Computed values

| Crystal | Space group | Case | experiment | Functional | Remark | Result |
|---|---|---|---|---|---|---|
| Si with 4×10¹⁴ cm⁻³ Ga at +0.45% strain | - | - | - | VASP (PBEsol) | the next with an even envelope | splitting to the next level 30.3 meV |
| MgHoSiH | P4/nmm | - | - | r²SCAN | 4f moments left out | magnetic moment 0.00 μB per atom |
| NbAs | I41md | at 5 GPa | NbAs (Weyl semimetal phase, I41md) at ambient pressure: Debye temperature 450 K (single crystal, calorimetric, thermal relaxation calorimetry) | PET-OMAD-S (machine-learned potential) | - | elastic constant C44 80.79 GPa; Poisson's ratio (Hill average) 0.303; longitudinal speed of sound in a polycrystal 5.850 km/s; transverse speed of sound in a polycrystal 3.112 km/s; elastic Debye temperature 405.1 K |
| Mn4V3TiB4 | Amm2 | - | - | GGA-PBEsol | - | volume 9.5 Å³ per atom |